First-principles data

| Compound | Symmetry | System | Theory | Remark | Result | measured |
|---|---|---|---|---|---|---|
| CaSc2Pd4Ge4 | Immm | - | DFT-r2SCAN | - | single-crystal elastic constant C11 184 GPa; single-crystal elastic constant C12 78.5 GPa; single-crystal elastic constant C13 85.9 GPa; single-crystal elastic constant C22 231 GPa; single-crystal elastic constant C23 64.8 GPa; single-crystal elastic constant C33 224 GPa | - |
| CdHg3S4 | P-43m | - | DFT-r2SCAN | - | calculated energy band gap 0.20 eV | - |
| GaN/In0.125Al0.625Ga0.25N interface grown on GaN(0001) | - | - | HSE06 + SOC | this method failed a lab check: barrier for holes | valence band offset E_v(GaN) − E_v(In0.125Al0.625Ga0.25N) 0.249 eV | - |
| NbON (niobium oxynitride) | P21/m | - | DFT-r2SCAN | - | formation energy relative to the convex hull 68 meV per atom; cohesive energy of the solid 6.61 eV per atom; density 6.30 g/cm³ | - |
| rhombohedral LiRhO2(0001) deposited on cubic SrN2O6(111) | - | - | r²SCAN+rVV10 | - | interface separation energy 0.389 J/m²; shortest nearest-neighbour distance across the interface 1.97 angstrom; interface dipole barrier -1.90 eV | - |
| Na3Eu3GaSb4 | P63mc | - | r²SCAN+rVV10 | - | minimum Ga–Sb interatomic distance 2.67 angstrom; minimum Na–Sb interatomic distance 3.02 angstrom; minimum Eu–Sb interatomic distance 3.32 angstrom | - |
| ordered Cd0.5Zn0.5O | Pna21 | - | DFT-r2SCAN | - | static dielectric constant 11.1 | - |
| LiTl3Zr2S6 | C2/m | - | DFT-r2SCAN | - | size of the Zr NMR quadrupolar coupling C_Q 1.28 MHz; max. NQR freq. (Zr) 0.362 MHz | - |
| Na2Ho2B2TeO10 | P21/c | - | DFT-r2SCAN | 4f levels left out | linear pressure coefficient of E_g 36.9 meV/GPa; calculated dE_g/d ln V -4.06 eV; calculated direct band gap deformation potential ∂E_g,dir/∂ln V -3.40 eV; incompressibility K 110 GPa | - |
| GaP (gallium phosphide) | - | complex formed by a Cd substitutional on Ga and a Cd substitutional on Ga | DFT-HSE06 | - | pair binding energy (Fermi level at the valence band maximum, > 0 is attractive) 0.21 eV; pair binding energy (Fermi level in the middle of the gap, > 0 is attractive) -0.38 eV; pair binding energy (Fermi level at the conduction band minimum, > 0 is attractive) -0.38 eV; pair binding energy (neutral pair from neutral constituents, > 0 is attractive) 0.21 eV | - |
| Ba3Mg2Cu2Bi4 | P-3m1 | (0001) plane strained biaxially by -1% | B1WC | - | calculated energy band gap 0.65 eV | - |
| InGa5(OH)6F12 | P-3 | (01-12) surface | DFT-r2SCAN | - | specific surface energy 0.53 J/m² | - |
| YNi4Sn12 | Im-3 | tin-119 Mössbauer spectra | DFT-r2SCAN | - | Sn isomer shift δ (vs. CaSnO3 or SnO2) 2.22 mm/s; Sn Mössbauer ΔE_Q 1.19 mm/s; Sn-site V_zz -13.4 ×10²¹ V/m²; EFG asymmetry parameter η at the Sn site 0.66 | - |
| Li2ScCl5 | Cmcm | - | DFT-HSE06 | - | calculated smallest direct gap 5.01 eV; calculated electronic band gap E_g with SOC included 4.86 eV | - |
| Zr2Ga | I4/mcm | - | BLYP | - | atomic volume 21.2 Å^3/atom | volume 20.39 Å³/atom (diffraction) |
| Y4Fe7Ge6 | Im-3m | - | DFT-r2SCAN | - | rigidity modulus 65.4 GPa; Young's modulus 159 GPa; negative ratio of transverse to axial strain 0.22; density 6.77 g/cm³; incompressibility K 94.0 GPa; elastic anisotropy index Aᵁ 0.06 | - |